Calculated properties

- Sr2PtAgIn4 (space group Amm2): r2SCAN states at Fermi level with spin-orbit coupling 0.38 per eV per atom
- K2UO4 (space group I4/mmm): r2SCAN volume 17.8 Å³/atom; vs measured: volume 17.62 Å³/atom (diffraction)
- orthorhombic Sc5Sb4Bi (space group Immm), neutral V_Sc center (site 2 of 3), 30-atom host supercell, chemical potentials taken from the elemental phases: rMS-RPBEl (remark: doubtful: it includes the strain energy of another functional's geometry) defect formation energy 3.71 eV
- In4Sn3O12(100) with a CuGaS2(110) overlayer, fit 2: r²SCAN+rVV10 work of separation 0.940 J/m², shortest distance across 1.87 Å, interface dipole 0.459 eV